First-principles data

Calculations on La₅Si₃ (space group P6₃/mcm) with r2SCAN yield a volume of 30.2 Å³ per atom. As measured, La5Si3 (I4/mcm) has a volume of 28.05 Å³/atom (diffraction).
With PBEsol, we obtain for Ta substituting for Hf in HfTi3Al2 (space group P-3m1) (1 in 6) a substitution energy of 0.15 eV.
Calculations on ZrRhZn2 (space group Pmmn) with r2SCAN yield an energy of formation of -0.55 eV per atom.
Calculations on Zr₂Ir₃Al₂ (space group R3̄m) (lattice parameters set to Zr₂Ir₃In₂ values) with mBEEF yield a density of states within about 0.2 eV of the Fermi level of 0.316 states/eV per atom.
Calculations on Ca₆Au₂N₃Cl (space group P3̄m1) with r2SCAN yield a calculated least direct gap with spin-orbit coupling of 0.93 eV.
With r2SCAN+rVV10, we obtain for the (104) face of TeO₂ (tellurium dioxide) (space group P4₁2₁2) a surface energy of 0.45 J/m².
With r2SCAN+rVV10, we obtain for KMgSbTe3 (space group P21/m) a calculated least direct gap with spin-orbit coupling of 1.29 eV.
Calculations on TiTa₂C₃ (space group C2/m) with r2SCAN+SOC yield a density of states within about 0.4 eV of the Fermi level of 0.291 states/eV per atom.
With r2SCAN, we obtain for As migration by the interstitial mechanism in GaN (wurtzite, charge -1) (remark: In r2SCAN a form with the displaced host atom further from the guest, or the host further rearranged, lies up to 0.3 eV below the lowest compact form; this method missed its lab check) a migration barrier (within the (0 0 1) plane) of 1.74 eV.
Calculations on Sc₁₁Ag₄Al₉ (space group Cmmm) with r2SCAN yield a unscreened plasma energy of free electrons of 2.49 eV, a least unscreened plasma energy over polarisations of 1.82 eV, a lowest plasmon of 13.68 eV, a plasmonic quality −ε1/ε2 at 633 nm of 0.05, a sunlight absorbed by an opaque piece of 42 % and a daylight through a 10 nm film of 20 %.
With r2SCAN, we obtain for the (110) face of TiPd₄ (space group I4/m) (d_slab = 8.7 Å) a surface energy of 1.76 J/m².
With r2SCAN+rVV10, we obtain for Ba3YScS6 (space group R-3c) (at 300 K) a cubic forces at classical thermal displacements percent of harmonic of 16, a four phonon percent of heat carrying phonons scattering of 4 and a tunnelling percent of conductivity of 10.
Calculations on Ru₇IrO₁₆ (space group Immm) with r2SCAN yield a mean phonon frequency of 416 cm-1, a Debye temperature of the mean phonon frequency of 797 K, a widest phonon gap of 45 cm-1, a zero point energy of 77.3 meV/atom and an isochoric specific heat at 298 K of 0.368 J/(g K).
With r2SCAN, we obtain for KTl₂AgF₈ (space group Pmmm) a mean Bader charge (K) of 0.89 e, a mean Bader charge (Tl) of 1.97 e, a mean Bader charge (Ag) of 0.83 e and a mean Bader charge (F) of -0.71 e.
Calculations on VWGe2Si2 (space group C2/m) with r2SCAN+D3(BJ)+SOC yield a density of states within about 0.2 eV of the Fermi level of 0.325 states/eV per atom.
Calculations on negative charge carriers (e⁻) in Cs₂RbBiF₆ (space group Fm3̄m) with HSE06+SOC (remark: The electrons are so heavy that they may hop rather than move in bands, which the calculation assumes) yield a highest power factor over relaxation time (300 K) of 16 ×10¹⁰ W/(m K² s), a highest power factor over relaxation time (600 K) of 16 ×10¹⁰ W/(m K² s) and a highest power factor over relaxation time (900 K) of 13 ×10¹⁰ W/(m K² s).
With r2SCAN, we obtain for CrNi₂Rh (space group P4/mmm) an interband ε2 (0.5 eV) of 77, an interband ε2 (0.75 eV) of 45, an interband ε2 (1 eV) of 39, an interband ε2 (1.25 eV) of 37, an interband ε2 (1.5 eV) of 36 and an interband ε2 (2 eV) of 46.
Calculations on zinc-blende GeSi with r2SCAN yield an energy of formation of 0.01 eV per atom.
With r2SCAN, we obtain for alpha-cristobalite silica (at a temperature of 300 K) a median speed (heat carriers) of 4.3 km/s.
With r2SCAN, we obtain for MnAg2Au9 (space group P4/mmm) a sizes of spin moments (with spin-orbit coupling, Mn) of 4.37 μB.
Calculations on HfZrSe₁₀ (space group Amm2) with r2SCAN+rVV10 yield a calculated band gap of 0.00 eV.
Calculations on K₂Zn₂BiAs (space group P6̄m2) with r2SCAN+rVV10 yield a field gradient Vzz (K) of -0.68 ×10²¹ V/m², a field gradient's asymmetry (K) of 0.00, a quadrupole coupling size (K) of 0.992 MHz, a highest NQR line (K) of 0.496 MHz, a field gradient Vzz (Bi) of -11.1 ×10²¹ V/m² and a field gradient's asymmetry (Bi) of 0.00.
With HSE06, we obtain for a Cl_Se center in Th₂Se₅ (space group Pbcn) (direct coordinates 0 0.75 0.25, Wyckoff symbol 4c) (remark: further charges may be stable) a transition level above valence band (+1/0) of 1.36 eV and a transition level below conduction band (+1/0) of 0.00 eV.
Calculations on Ba₅PdI₄ (space group C2/m) with r2SCAN+rVV10 yield a states at the Fermi level of 0.37 per eV per atom.